Calculated properties

With r2SCAN, we obtain for LaMgGa2 (Pnma, no. 62) a formation energy from the elements of -0.60 eV atom⁻¹. Calculations on KIn2TiCl6 (R3) with PBEsol yield a formation energy from the elements of -1.36 eV atom⁻¹. With r2SCAN, we obtain for ThRu4Sb2As10 (C2/m) a formation energy from the elements of -0.49 eV atom⁻¹. Calculations on La2Y3Ni2 (C2/m, no. 12) with r2SCAN yield a formation energy from the elements of -0.19 eV atom⁻¹. With r²SCAN+rVV10, we obtain for K3Er2YSe6 (C2/m, no. 12) a formation energy from the elements of -2.05 eV atom⁻¹. Calculations on Ba4Sb2O (P2_1/m, no. 11) with r²SCAN+rVV10 yield a formation energy from the elements of -1.75 eV atom⁻¹. Calculations on BaSn2Bi (Cm, no. 8) with r²SCAN+rVV10 yield a formation energy from the elements of -0.55 eV atom⁻¹. Measurements on SnO (P4/nmm) find a formation enthalpy of -285.8 kJ/mol (298 K, Barin thermochemical tables). With r²SCAN+rVV10, we obtain for alpha-SnO (P4/nmm) a formation energy from the elements of -1.43 eV atom⁻¹. With r²SCAN+rVV10, we obtain for HgP15 (P-1) a formation energy from the elements of 0.04 eV atom⁻¹. With r2SCAN, we obtain for KLiTl3Lu3Cd3ZnMn2S13 (P3m1, no. 156) a formation energy from the elements of -1.32 eV atom⁻¹. Calculations on MnIr5 (Amm2, no. 38) with r2SCAN yield a formation energy from the elements of -0.10 eV atom⁻¹. With r2SCAN, we obtain for Mg2ZnCrN4 (I-42m, no. 121) a formation energy from the elements of -0.64 eV atom⁻¹. With RPA@r²SCAN, we obtain for HfNi2Si2 (I4/mmm, no. 139) a formation energy from the elements of -0.66 eV atom⁻¹. With r2SCAN, we obtain for Sc2Ni9Zn (P4/mmm, no. 123) a formation energy from the elements of -0.28 eV atom⁻¹. Calculations on Co5Pd (C2/m, no. 12) with r2SCAN yield a formation energy from the elements of 0.06 eV atom⁻¹. With r2SCAN, we obtain for AgMg(SO4)2 (P21/c) a formation energy from the elements of -1.58 eV atom⁻¹. With r2SCAN, we obtain for VNi14Rh (Amm2, no. 38) a formation energy from the elements of -0.02 eV atom⁻¹. With r²SCAN+rVV10, we obtain for PdSb2F12 (P-1, no. 2) a formation energy from the elements of -2.24 eV atom⁻¹. Calculations on Ga7OsTa8F48 (P1, no. 1) with r2SCAN yield a formation energy from the elements of -2.97 eV atom⁻¹. With r2SCAN, we obtain for Ca2Pt6Ge3 (P-62m, no. 189) a formation energy from the elements of -0.76 eV atom⁻¹. Calculations on LuAl3C3 (P6_3/mmc, no. 194) with r²SCAN+rVV10 yield a formation energy from the elements of -0.49 eV atom⁻¹. Calculations on Lu4S4TeSe (C2/m, no. 12) with PET-MAD-S 1.6 (machine-learned potential) yield a formation energy from the elements of -2.17 eV atom⁻¹. With PBEsol, we obtain for Al5CuSe6S2 (R3m, no. 160) a formation energy from the elements of -0.84 eV atom⁻¹. Calculations on half-Heusler HfNiSn (F-43m, no. 216) with r²SCAN, corrected for spin-orbit coupling yield a formation energy from the elements of -0.68 eV atom⁻¹.